How well do first-principles methods describe Mo (Im-3m)?

Band gap
- calculated, DFT-PBEsol: 0.00 eV
- calculated, vdW-DF-cx: 0.00 eV
- calculated, hybrid DFT (HSE06): 0.00 eV
- calculated, HISS: 0.00 eV
- calculated, DFT-PBE: 0.00 eV
- calculated, MS-PBEl: 0.00 eV
- calculated, DFT (LDA): 0.00 eV
- calculated, LDA+SOC: 0.00 eV
- calculated, MN15-L: 0.00 eV
- calculated, rVV10: 0.00 eV
- calculated, HSE03: 0.00 eV
- calculated, DFT (r2SCAN): 0.00 eV
- calculated, HSE12: 0.00 eV
- calculated, revPBE: 0.00 eV
- experiment: 0 eV (a metal, no gap)

Shear modulus
- calculated, revPBE+D3: 137 GPa
- calculated, DFT (LDA): 129 GPa
- calculated, DFT-PBEsol: 126.4 GPa
- calculated, r2SCAN+D3(BJ): 133.3 GPa
- calculated, MS2: 133.1 GPa
- calculated, rVV10: 119 GPa
- calculated, BEEF-vdW: 119 GPa
- calculated, optB86b-vdW: 122 GPa
- calculated, r2SCAN+D3: 132 GPa
- calculated, HSEsol: 148 GPa
- calculated, DFT (r2SCAN): 126.8 GPa
- calculated, PBEsol+SOC: 128.8 GPa
- calculated, vdW-DF3-opt2: 122 GPa
- calculated, DFT-PBE: 119 GPa
- experiment: 120 GPa (polycrystal, arc-cast)
- experiment: 125.6 GPa
- experiment: 116 GPa (bcc)
- experiment: 125 GPa (bcc, polycrystal)

Heat capacity at 300 K
- calculated, DFT-PBE: 23.92 J/(K mol Mo)
- calculated, PET-OMAD-S (machine-learned potential): 23.44 J/(K mol Mo)
- calculated, DFT-PBEsol: 23.79 J/(K mol Mo)
- calculated, DFT (LDA): 23.75 J/(K mol Mo)
- calculated, DFT (r2SCAN): 23.72 J/(K mol Mo)
- experiment: 24.5 J/(mol K) (heat capacity, A2, 273 to 373 K)
- experiment: 24 J/(mol K) (heat capacity, bcc, 293 K)

Superconducting temperature
- calculated, r2SCAN, by McMillan's formula: 0.76 K
- calculated, isotropic Eliashberg theory in r2SCAN: 0.7 K
- calculated, r2SCAN, by Allen and Dynes formula: 0.78 K
- calculated, DFT (r2SCAN): 0.69 K
- experiment: 0.92 K (bcc, bulk)
- experiment: 0.9 K (bcc, W type)
- experiment: 0.95 K

Transverse speed of sound
- calculated, rev-vdW-DF2: 3.432 km/s
- calculated, AM05: 3.52 km/s
- calculated, DFT (r2SCAN): 3.519 km/s
- calculated, DFT-PBEsol: 3.49 km/s
- calculated, rSCAN: 3.478 km/s
- calculated, MACE-MPA-0 (machine-learned potential): 3.278 km/s
- calculated, vdW-DF-cx: 3.48 km/s
- calculated, DFT-PBE: 3.436 km/s
- calculated, r2SCAN+D4: 3.55 km/s
- calculated, optB88-vdW: 3.367 km/s
- calculated, revPBE: 3.45 km/s
- calculated, revPBE+D3: 3.6 km/s
- calculated, vdW-DF2: 3.3 km/s
- calculated, DFT (LDA): 3.482 km/s
- experiment: 3505 m/s, or 3.505 km/s (293 K)
- experiment: 3.35 km/s (polycrystal, 295 K)
- experiment: 3.41 km/s (bcc, at 2.25 MHz)

C44
- calculated, PW91: 97.32 GPa
- calculated, r2SCAN+rVV10: 109.8 GPa
- calculated, MACE-MPA-0 (machine-learned potential): 85.86 GPa
- calculated, B3LYP: 95.6 GPa
- calculated, optB86b-vdW: 104 GPa
- calculated, DFT-PBE: 101.1 GPa
- calculated, DFT (r2SCAN): 105.5 GPa
- calculated, DFT (LDA): 108.1 GPa
- calculated, hybrid DFT (HSE06): 119.9 GPa
- calculated, SG4: 108.3 GPa
- calculated, HSEsol: 122 GPa
- calculated, DFT-PBEsol: 107.3 GPa
- calculated, PBE+D3(BJ)-ATM+SOC: 109.8 GPa
- calculated, WC: 105.8 GPa
- experiment: 109.2 GPa (bcc, 298 K)
- experiment: 110 GPa (bcc, single crystal, 298 K)
- experiment: 109 GPa (single crystal, 293 K)
- experiment: 108 GPa (single crystal)